First-principles data

r²SCAN run on monoclinic NaPbVO5 (C2/c, No. 15) finished: average volume per atom = 14 Å³ per atom
r2SCAN+U+rVV10 run on orthorhombic NiFe2Cl6 (Pnnm, No. 58) finished: net magnetic moment μ = 0.0 μB per atom
r²SCAN run on monoclinic Cs8Hg7RhH8F48 (Cm, No. 8) finished: E_form = -1.8 eV/atom
r²SCAN run on rhombohedral AgNO3 (R-3c, No. 167) finished: average volume per atom = 13 Å³ per atom [lab value: AgNO3 (Pbca): volume 12.97 Å³/atom (diffraction)]
r2SCAN with HSE06 band edges run on orthorhombic La2TiO5, Nb replacing Ti (Nb_Ti) finished: unpaired electron count at charge +1 = 0.00, unpaired electron count at charge 0 = 1
HSE run on tetragonal LaZnSbO (P4/nmm, No. 129), O antisite on the Sb site (O_Sb) (remark: further charges may be stable) finished: charge-state transition level (−1/+1) referenced to the VBM = 0.16 eV, charge-state transition level (−1/+1) under the CBM = 0.42 eV
r²SCAN run on orthorhombic Ru7IrO16 (Immm, No. 71), at a temperature of 600 K finished: phonon thermal conductivity (κph) = 21 W/(m·K), monoisotopic lattice thermal conductivity = 21 W/(m·K), phonon thermal conductivity κph in grains of size 100 nm = 12 W/(m·K), thermal diffusivity due to phonons = 5.8 mm²/s, volumetric specific heat at constant volume = 3.59 MJ/(m³ K), heat-capacity-weighted anharmonic linewidth-to-frequency ratio in percent = 1.0
r²SCAN run on orthorhombic Ti4N3 (Cmmm, No. 65) finished: titanium phonon band centre = 275 cm⁻¹, nitrogen phonon band centre = 543 cm⁻¹
r2SCAN+rVV10 run on monoclinic SrRhSb (P2_1/c, No. 14) finished: G-modulus = 22.1 GPa, Young's modulus of elasticity = 58.8 GPa, Poisson ratio = 0.33, density = 6.75 g cm⁻³, incompressibility K = 56.4 GPa, AU = 0.66
r2SCAN+rVV10 run on monoclinic Na3AlTe3 (C2/m, No. 12) finished: net magnetic moment μ = 0.0 μB per atom
DD-RSH-CAM run on hexagonal InGaS3 (P6_1, No. 169), Nb replacing In (Nb_In), site fraction 1/6 finished: calculated widest DOS gap near the Fermi level EF = 2.256 eV, calculated energy separation between the highest filled and lowest empty states = 2.256 eV, net spin magnetic moment per cell = 2 Bohr magnetons, largest single-site spin moment (m_max) = 1.308 Bohr magnetons [lab value: undoped InGaS3 (P61): band gap 2.73 eV (imaging spectroscopic ellipsometry)]
r²SCAN run on W5Te8 (C2/m), on the lattice of Cr5Te8 finished: mean nearest-neighbour (NN) spacing = 2.676 angstrom, mean radius of the first coordination shell around the tungsten site = 2.852 angstrom
r2SCAN+U run on trigonal SnVSbO6 (P-31c, No. 163) finished: energy above the ground-state hull = 81 meV atom⁻¹, density = 6.38 g cm⁻³, DFT+SOC formation energy = -1.963 eV/atom
r²SCAN run on Fe2P-type Mn2P (20-21) (P-62m, No. 189) finished: surface energy = 1.5 J/m2
HSE06+D3(BJ) run on trigonal MnS2O6F2 (P-3, No. 147), two-dimensional (2D) nanosheet, layer count 2 finished: harmonic average of the effective mass of holes over crystal directions = 2.728 m_0, largest single-site spin moment (m_max) = 4.479 Bohr magnetons
GGA-PBEsol run on monoclinic Ga4Al2P3As3 (Pm, No. 6), uniaxial [100] strain of +3.6% finished: average volume per atom = 22 Å³ per atom